CoAu2CuSn2 in Immm; PBEsol+DMFT (remark: not the ground state); long-time d-shell moment in the paramagnet (maximum over sites): 0.569 Bohr magnetons; maximum instantaneous local moment of a d shell: 1.480 Bohr magnetons; quasiparticle mass renormalisation: 1.644
Hf3Ni2IrCu3Al3 in Imm2; r2SCAN+rVV10; average DOS within approximately ±0.4 eV of the Fermi level: 0.446 states/eV per atom; formation energy referenced to the F-43m phases of HfIrCuAl and HfNiCuAl: 6.201 meV/atom
C9H4MnN2O4 in P2_1/c, (10-2) surface plane, outermost layer OH, subsurface H, from the bulk band edges; r2SCAN+rVV10; surface electron affinity (EA): 2.7 eV
vanthoffite (Na6Mg(SO4)4); r2SCAN meta-GGA; hole mass 5° off the c-axis: 7.5 m_0; hole mass along the b-axis: 27 m_0; m_h* (5° from a*): 48 m_0
C14H13N3O8 in P-1; r2SCAN+rVV10; average QTAIM charge of C: 0.34 e; average QTAIM charge of H: 0.38 e; average QTAIM charge of O: -1.05 e; average QTAIM charge of N: -0.45 e
RhPd6Pt5 in Immm; r2SCAN meta-GGA; DOS at the Fermi level: 1.33 per eV per atom
C14H12CdN4OS2 in C2/c; r2SCAN+rVV10; elastic constant C11: 35.7 GPa; elastic constant C12: 17.5 GPa; elastic constant C13: 19.5 GPa; elastic constant C22: 24.0 GPa; elastic constant C23: 13.8 GPa; elastic constant C33: 27.4 GPa
crocoite (PbCrO4); r2SCAN meta-GGA; elastic shear modulus: 21.6 GPa; tensile modulus: 56.4 GPa; Poisson ratio: 0.30; density ρ: 6.09 g cm⁻³; hydrostatic bulk modulus: 47.4 GPa; universal anisotropy factor A_U: 1.1; vs observed: density = 6.123 g/cm³, bulk modulus = 57 GPa (powder, 295 K, X-ray diffraction in a diamond cell)
SrSbAsO6 in P312; r2SCAN meta-GGA; electronic contribution to the dielectric constant: 3.26; ε_ionic: 6.03; refraction index: 1.81; birefringence magnitude: 0.168; reflectance R (hν < E_g): 0.083; electronic polarizability α_e: 12.5 Å³ per formula unit
MnFe3 in Pm-3n; r2SCAN meta-GGA; electric field gradient V_zz at Mn: 0.00 ×10²¹ V/m²; electric field gradient V_zz at Fe: -5.74 ×10²¹ V/m²; asymmetry parameter of the electric field gradient at Fe: 0.00
LiInO2 in I41/amd; r2SCAN meta-GGA; d_NN(In–O): 2.17 Å; d_NN(Li–O): 2.17 Å
Hf2Mo in Cmcm, -1% [010] uniaxial strain; r2SCAN meta-GGA; maximum first-shell Mo–neighbour separation r_max: 2.998 Å
Fe2OsBe2Si3 in P4/mmm; r2SCAN with spin-orbit coupling; E_inv (r2SCAN, negative for inverted bands): 0.02 eV
diamond-cubic Ge, In–As complex (In_Ge–As_Ge); HSE06 hybrid DFT; E_b (energy cost of separating the pair) for As_Ge^• + In_Ge′ -> (As_Ge-In_Ge)^×: 0.62 eV
ZrTaV2Ge2 in P4mm; r2SCAN meta-GGA; DOS(E_F) (with SOC): 0.39 per eV per atom
Ba2AuAl2 in C2/c; r2SCAN meta-GGA; lightness in the CIE L*a*b* color space: 76; CIELAB a* (+ red, − green): -1; yellowness (b*): 2; colour coordinate C* (CIELAB): 2
Y2Pd2Al in P4/mbm, (100) surface, 11.1 Å film; DFT (PBEsol); average DOS within approximately ±0.2 eV of the Fermi level: 0.680 states/eV per atom
zincblende GaP in F-43m; HSE06+D3; total magnetic moment per atom: 0.0 μB/atom
BaCr2Si2O7 in Pnma, temperature: 600; Boltzmann equation in r2SCAN+U (remark: without scattering by spins); isotropically averaged lattice contribution to the thermal conductivity at 600 K (DFT+U, r2SCAN functional): 1.62 W/(m·K); lattice thermal conductivity along the least conductive direction at 600 K (BTE, r2SCAN+U): 1.12 W/(m·K); κ_lat anisotropy ratio (max/min) at 600 K from BTE calculations using r2SCAN with a Hubbard U correction: 1.82
HgGeSe in Pmn2_1, (010) surface plane, outermost layer Hg, subsurface Ge; r2SCAN+rVV10; calculated surface band gap: 0.43 eV
arsenopyrite (FeAsS), F-for-S substitution (F_S); r2SCAN with HSE06 band edges; (+/0) thermodynamic transition level above the valence band edge: 0.47 eV; donor ionization energy (+/0): 0.81 eV; acceptor ionization energy (0/-): 1.27 eV; (0/-) thermodynamic transition level below the conduction band edge: 0.01 eV
Sc2S3 in C2/m, (20-1) surface plane; r2SCAN meta-GGA; surface formation energy: 0.4 J/m²
Ca2FeAlPO3 in P4/nmm; r2SCAN meta-GGA; elastic shear modulus: 75.5 GPa; tensile modulus: 184 GPa; Poisson ratio: 0.22; density ρ: 3.92 g cm⁻³; hydrostatic bulk modulus: 107 GPa; universal anisotropy factor A_U: 0.62
I-4 InPS4(100)/P2_1/c La2Si2O7(001) stack; r2SCAN+rVV10; ideal work of separation (W_sep): 1.31 J/m²; minimum distance across the interface d_min: 2.15 Å; interface dipole (ID): 1.47 eV
Ni2PtAl3 in P3m1; r2SCAN+rVV10; average DOS within approximately ±0.2 eV of the Fermi level: 0.459 states/eV per atom
La6P3OS2 in C2/m; r2SCAN+rVV10; R at λ = 450 nm: 27 %; R at λ = 550 nm: 23 %; R at λ = 633 nm: 13 %; R at λ = 650 nm: 11 %
Ni7Cu2 in P-62m, (10-10) surface, 5.9 Å film; r2SCAN meta-GGA; work function Φ: 4.9 eV
Zr10Ge6C in P-31m; r2SCAN meta-GGA; root mean square electron velocity on the Fermi surface: 0.30 ×10⁶ m/s; ħω_ln: 17 meV; ħω̄_2: 20 meV; λ⟨ω²⟩: 150 meV²; phonon energy at which the cumulative electron-phonon coupling λ(ω) reaches half its total: 16 meV; highest phonon energy ħω_max: 60 meV
fergusonite LaNbO4; r2SCAN0; calculated E_g: 6.5 eV; vs observed: band gap = 4.35 eV (monoclinic fergusonite, powder, UV-vis diffuse reflectance)
Nb2PdS6 in C2/m, dilute Al impurity; r2SCAN+rVV10 (remark: it replaces Pd); solution energy at the solubility limit: 1.04 eV; volume change ΔV: -0.1 Å³ per solute atom
rocksalt ScSe, Pd-for-Sc substitution (Pd_Sc), substituted fraction x = 1/16; HSE06 hybrid DFT; average DOS within approximately ±0.4 eV of the Fermi level: 0.451 states/eV per atom
LaPd2In in Pmma; r2SCAN meta-GGA; electric field gradient V_zz at La: 3.32 ×10²¹ V/m²; asymmetry parameter of the electric field gradient at La: 0.03; size of the La NMR quadrupolar coupling C_Q: 16.5 MHz; highest nuclear quadrupole resonance frequency of lanthanum: 3.54 MHz; electric field gradient V_zz at In: 10.4 ×10²¹ V/m²; asymmetry parameter of the electric field gradient at In: 0.57